In the lab, K2PtCl6 (Fm-3m) shows a volume of 25.24 Å³/atom (120 K, diffraction). At the r2SCAN+rVV10 level, K₂PtCl₆ (potassium chloroplatinate) (No. 87) shows a volume per atom of 25.1 Å³/atom. At the r2SCAN+rVV10 level, Rb₃Dy₃NpS₈ (No. 166) shows a volume per atom of 28.6 Å³/atom. At the GGA-PBEsol level, MnFePdNi₅ (No. 38) shows a volume per atom of 11.3 Å³/atom. When C4H8ErNO8 (P21) is measured, the volume is 9.72 Å³/atom (290 K, diffraction). At the r2SCAN+rVV10 level, C₄H₈ErNO₈ (No. 4) shows a volume per atom of 9.3 Å³/atom. According to r2SCAN+rVV10, C₁₁H₇BF₉N₃ (No. 4) has a volume per atom of 10.2 Å³/atom. At the r²SCAN level, Cr₃Pt₁₂In (No. 123) shows a volume per atom of 15.2 Å³/atom. According to r2SCAN+rVV10, LiGeO2F (Pnma) has a volume per atom of 8.7 Å³/atom. At the HSE level, Cs₂SnCl₂At₂ (No. 139) (at a pressure of 1 GPa) shows a volume per atom of 42.2 Å³/atom. When ZnSiO3 (C2/c) is measured, the volume is 11.05 Å³/atom (diffraction). At the PET-OMAD-S+D3(BJ) (machine-learned potential) level, ZnSiO₃ (zinc metasilicate) (No. 161) shows a volume per atom of 8.3 Å³/atom. According to MACE-MPA-0 (machine-learned potential), Mg₄SnO₅ (No. 79) has a volume per atom of 11.9 Å³/atom. In the lab, NbSi2 (P6222) shows a volume of 14.60 Å³/atom (diffraction). At the OFR2 level, C40 NbSi2 (P6222) shows a volume per atom of 14.5 Å³/atom. According to rev-vdW-DF2, 1T-hafnium diselenide has a volume per atom of 24.9 Å³/atom. According to GGA-PBEsol, KNa₂Au₃AsP (No. 8) (atomic ordering with R3m symmetry) has a volume per atom of 23.0 Å³/atom. At the r²SCAN level, BiNi₂O₄ (No. 227) shows a volume per atom of 11.9 Å³/atom. Measurements on unstrained Mg2SiO4 (Pnma) find a volume of 10.33 Å³/atom (298 K, diffraction). At the r²SCAN level, Mg₂SiO₄ (magnesium orthosilicate) (No. 164) (-2.25% uniaxial strain parallel to [11̄00]) shows a volume per atom of 10.3 Å³/atom. According to r²SCAN, Pd2AuZn (P4/mmm) has a volume per atom of 15.2 Å³/atom. According to GAM, Pb3SnSeTe3 (P4/mmm) (+1% biaxial strain in the (001) plane) has a volume per atom of 37.3 Å³/atom. At the r²SCAN level, CaRh₃Si₇ (No. 167) shows a volume per atom of 15.1 Å³/atom. According to r²SCAN, ZrTi2Ni3As (P4/nmm) has a volume per atom of 14.2 Å³/atom. At the PET-OMAD-S (machine-learned potential) level, ZrAuZn₂ (No. 123) shows a volume per atom of 16.8 Å³/atom. At the r²SCAN level, LiGd3S4 (Pm-3m) shows a volume per atom of 21.4 Å³/atom. At the PET-OMat-S (machine-learned potential) level, Y₂Au₅P₂ (No. 123) shows a volume per atom of 19.6 Å³/atom. At the r²SCAN level, Na₄SrAs₂ (No. 166) shows a volume per atom of 25.4 Å³/atom. At the GGA-PBEsol level, monoclinic Cu2GeS3 (Cc) (remark: doubtful: it relaxed to a cell whose proportions differ from the given one's by over 8%) shows a volume per atom of 17.9 Å³/atom.